Formula, Symmetry, Case, Functional, Remark, Result, measured
Ba4 Ni1 O8 Sb1, Cmmm, -, r2SCAN+U, -, energy above hull 0.0 meV/atom; density 6.52 g/cm³; formation energy with spin-orbit coupling -2.444 eV/atom, -
Au1 La3 Pd3, C2/m, -, r2SCAN, -, mean Bader basin volume (La) 22.9 Å³; mean Bader basin volume (Pd) 26.1 Å³; mean Bader basin volume (Au) 25.3 Å³, -
CaTiF6, Fm-3m, -, r2SCAN, -, formation energy -3.9 eV/atom, -
Bi2P4O13, C2/c, Mg on Bi's site, r2SCAN with HSE06 band edges, further charges may be stable, zero phonon line (electron capture at charge 0) 4.94 eV; relaxation energy (electron capture at charge 0) 1.46 eV; mean phonon energy (electron capture at charge 0) 73 meV; classical barrier to nonradiative capture (electron capture at charge 0) 2.07 eV; emission peak if radiative (electron capture at charge 0) 3.48 eV; emission width at 300 K (electron capture at charge 0) 0.82 eV, -
B1 Sc2 Sn1 Zr1, P4/mmm, -, r2SCAN, -, interband ε2 (0.5 eV) 1.4; interband ε2 (0.75 eV) 1.9; interband ε2 (1 eV) 7.9; interband ε2 (1.25 eV) 14; interband ε2 (1.5 eV) 19; interband ε2 (2 eV) 22, -
Re1 S6 Se2 Ta3, Cm, "phosphorus replacing selenium, 1 in 4", r2SCAN+D3(BJ), -, density of states within about 0.4 eV of the Fermi level 0.316 states/eV per atom, -
Li3 Se2 Te2 V1, Cmm2, -, HISS, -, lowest optical phonon at the zone centre (negative if imaginary) 36.66 cm⁻¹, -
GeB2Se4, I422, -, PBEsol, -, lowest optical phonon at the zone centre (negative if imaginary) -79.48 cm⁻¹; mean electronic relative permittivity 13.81; long-wavelength refractive index (mean over directions) 3.716, -
La2 Se4 Sn1, C2/m, -, r2SCAN+rVV10 shifted to the HSE06 gap, -, calculated onset above band gap 0.32 eV; onset of direct absorption at 10 per μm 2.24 eV; direct absorption at 589 nm 4.8 per μm; efficiency of an ideal solar cell 0.5 μm thick by direct absorption 21.0 %, -
Mg7 Y2, R-3m, -, r2SCAN, "metallic, and in good metals electrons carry most of the heat", bulk over shear modulus 1.53; longitudinal sound speed 5.59 km/s; transverse sound speed 3.30 km/s; mean sound speed 3.66 km/s; Debye temperature 371 K; minimum lattice thermal conductivity 0.79 W/(m K), -
Ag1 F6 Sb1, Ia-3, nickel replacing antimony, r2SCAN with HSE06 band edges, further charges may be stable, unpaired electrons (charge 0) 1; unpaired electrons (charge -1) 0.00; unpaired electrons (charge -2) 1; unpaired electrons (charge -3) 2, -
Ge1 Si5, C222, +1.5% biaxial strain in the (001) plane, rSCAN, -, electron effective mass 0.27 m_e, -
Ba1 La1 N3 Zr1, P21/m, -, r2SCAN, -, elastic constant (C44) 57.1 GPa; elastic constant (C55) 49.1 GPa; elastic constant (C66) 43.3 GPa; elastic constant (C15) -1.8 GPa; elastic constant (C25) 3.3 GPa; elastic constant (C35) 8.1 GPa, -
TiSn4S5Se5, P3m1, "Br substituting for Se (site 3 of 5), 1 in 15", HSE06+D3(BJ), doubtful, net spin moment of the cell 0.500 μB; largest spin moment on one atom 0.055 μB, -
karrooite (MgTi2O5), Cmcm, -, rigid-ion Morse (force field), -, volume 12 Å³/atom, volume = 11.37 Å³/atom (diffraction)
C1 In1 Mg1 Sc2, P4/mmm, -, r2SCAN, -, reflectance (450 nm) 41 %; reflectance (550 nm) 39 %; reflectance (633 nm) 44 %; reflectance (650 nm) 45 %, -